SrPt4Ga2Al (R-3m) / r²SCAN / modulus of rigidity (G) 41.1 GPa / Young's modulus E 110 GPa / transverse contraction ratio 0.33 / density 11.8 g/cm3 / bulk modulus (K) 101 GPa / universal elastic anisotropy (AU) 0.33
LaCu4Zn (F-43m) / r²SCAN / intensity reflection coefficient at 450 nm 55 % / intensity reflection coefficient at 550 nm 62 % / intensity reflection coefficient at 633 nm 61 % / intensity reflection coefficient at 650 nm 61 %
La10Sn4O3 (I4/mmm) / r²SCAN / resistivity temperature coefficient α at 300 K 0.35 % per K / resistivity ρ at T = 77 K 17 micro-ohm cm / 8 nm wire resistivity at 300 K along the best of three axes 72 micro-ohm cm / 300 K current-weighted mean free path of conduction electrons 2.3 nm / Drude relaxation time at 300 K 5.7 fs / electronic contribution to the thermal conductivity at 300 K (Wiedemann–Franz law) 8.7 W/mK
SnHg3S4 (P-43m) / evGW0@PBEsol / theoretical Eg (direct) 1.555 eV
monoclinic Mg₂ZnS₃ (Cc), Fe_Mg, 4a site at (0, 0.08, 0) / r²SCAN with HSE06 band edges / N_unpaired (q = +1) 5 / N_unpaired (q = 0) 4 / N_unpaired (q = -1) 3
monoclinic BeMnPaO₅ (C2/c) / r²SCAN+U / me* at 19° from the (100) plane normal 2.6 m_0 / me* (19° from [001]) 4.5 m_0 / b-axis electron effective mass 7.3 m_0
hexagonal SrCo₆O₁₁ (P6₃/mmc) / r²SCAN+U / orientation-averaged linear CTE (1000 K) 10.3 ppm/°C
orthorhombic VF₅ (vanadium pentafluoride) (Pnma) / r²SCAN+rVV10 (remark: has imaginary modes) / most negative phonon frequency -42 cm⁻¹ / frequency of the highest phonon mode 848 cm⁻¹ / zone-center wavenumber νLO of the highest longitudinal mode 848 cm⁻¹
rhombohedral La₂Zn₁₂Al₅ (R3̄m) / r²SCAN / imaginary dielectric function ε2 (interband only) at 0.5 eV 88 / imaginary dielectric function ε2 (interband only) at 0.75 eV 74 / imaginary dielectric function ε2 (interband only) at 1 eV 60 / imaginary dielectric function ε2 (interband only) at 1.25 eV 51 / imaginary dielectric function ε2 (interband only) at 1.5 eV 42 / imaginary dielectric function ε2 (interband only) at 2 eV 38
MnRhAs (P-62m) / r²SCAN / mean atomic volume 15.0 A^3/atom; vs experiment: volume 15.02 Å³/atom (diffraction)
rhombohedral BaTiO3 (R3m) / r²SCAN / thermal expansion coefficient along the a axis at 300 K 10.1 ppm/°C / thermal expansion coefficient along the b axis at 300 K 10.1 ppm/°C / c-axis CTE at 300 K 9.5 ppm/°C; vs experiment: BaTiO3 (P4mm): linear thermal expansion coefficient 6.2 10⁻⁶/K (single crystal, along c, 277 to 293 K); BaTiO3 (tetragonal, P4mm): linear thermal expansion coefficient 15.7 10⁻⁶/K (single crystal, in the basal plane, 293 K)
monoclinic lead selenate / r²SCAN (remark: without LO-TO splitting) / highest-frequency Γ mode without LO–TO splitting 870 cm⁻¹
triclinic Pd₂Au₈InSn (P1̄), under biaxial strain of -1.5% in the (001) plane / r²SCAN (remark: doubtful) / energy relative to the unstrained structure 2.780 meV per atom
orthorhombic LaRu₂Al₁₀ (Cmcm) / r²SCAN / number of electrons in occupied 3p states per Al atom 2.1 / Al 3p-band center vs. EF (occupied states) -3.92 eV
tetragonal ordered In₀.₅Al₀.₅P (P4̄m2) / r²SCAN with spin–orbit coupling / intrinsic conductivity normalised by the relaxation time τ at 900 K 7.1e-05 ×10¹⁸ per Ω m s
(001) monoclinic ordered Ge₀.₅Si₀.₅O₂ surface (P2₁/c), 9.4 Å thick film / HSE06@PBE / theoretical VBM–CBM gap 4.57 eV